Simulation summary

| compound | space group | case | theory | remark | result | measured |
|---|---|---|---|---|---|---|
| Au4 Mg3 Mn1 | No. 139 | - | GGA-PBEsol | - | lattice constant a 4.559 Å; lattice constant c 12.90 Å; density 11.34 g/cm³; mean distance to the nearest neighbour 2.775 Å | - |
| As1 Cd1 Ga1 S1 | No. 160 | +2% (0001) biaxial strain | r²SCAN | - | lattice constant a 4.132 Å; lattice constant c 19.99 Å; density 4.873 g/cm³; mean distance to the nearest neighbour 2.435 Å; shortest distance from As to its first shell of neighbours 2.496 Å; longest distance from As to its first shell of neighbours 2.617 Å | - |
| epsilon-Cu3Sn | Pmmn | +2.4% uniaxial strain along [010] | r²SCAN | - | lattice constant a 4.252 Å; lattice constant b 5.605 Å; lattice constant c 4.757 Å; density 9.062 g/cm³; mean distance to the nearest neighbour 2.618 Å; shortest distance from Cu to its first shell of neighbours 2.588 Å | Cu3Sn (Pmmn): a = 4.32, b = 5.49, c = 4.74 Å (diffraction, on the paper's own axes); unstrained Cu3Sn (orthorhombic Cu3Ti type, Pmmn): density = 8.9 g/cm³ |
| B2 YIr | Pm-3m | - | BLYP | - | lattice constant a 3.484 Å | a = 3.4 Å |
| Mo1 Pd4 | No. 87 | - | r²SCAN | - | lattice constant a 6.215 Å; lattice constant c 3.849 Å; density 11.65 g/cm³; mean distance to the nearest neighbour 2.721 Å; shortest distance from Pd to its first shell of neighbours 2.719 Å; longest distance from Pd to its first shell of neighbours 2.852 Å | - |
| Sc3CrO6 | R-3 | - | HSEsol | - | lattice constant a 8.690 Å; lattice constant c 10.131 Å | a = 8.82, c = 10.22 Å |
| K2HfH6 | P-62m | Rb substituting for K, 8.33% Rb | HSE | - | lattice constant a 6.368 Å; lattice constant c 3.272 Å; mean distance from the doped site to its 9 nearest neighbours 2.762 Å; change in volume per atom 0.938 % | - |
| Ag2 Ca1 Ge1 S4 | No. 121 | [001] axis strained uniaxially by -1% | HSE | - | lattice constant a 7.011 Å; lattice constant c 7.101 Å; density 4.345 g/cm³; mean distance to the nearest neighbour 2.397 Å; shortest distance from S to its first shell of neighbours 2.211 Å; longest distance from S to its first shell of neighbours 2.211 Å | - |
| Ag2 Al1 Cu1 | No. 10 | - | GGA-PBEsol | - | lattice constant a 4.652 Å; lattice constant b 2.873 Å; lattice constant c 4.720 Å; density 8.481 g/cm³; mean distance to the nearest neighbour 2.734 Å; β of the conventional cell 108.1 ° | - |
| Ag6 F8 Sr1 | No. 148 | - | r²SCAN | doubtful | lattice constant a 9.484 Å; lattice constant c 9.028 Å | - |
| Al3 Pt1 Ti1 W1 | No. 38 | - | r²SCAN | - | lattice constant a 4.194 Å; lattice constant b 3.640 Å; lattice constant c 11.82 Å; density 9.342 g/cm³; mean distance to the nearest neighbour 2.631 Å | - |
| Al6 Ca1 Pt4 | No. 187 | point defect Ge_Al (5-fold site), 1-in-18 replacement | r²SCAN | - | lattice constant a 7.277 Å; lattice constant c 4.013 Å; mean distance from the doped site to its 5 nearest neighbours 2.596 Å; change in volume per atom 0.159 % | - |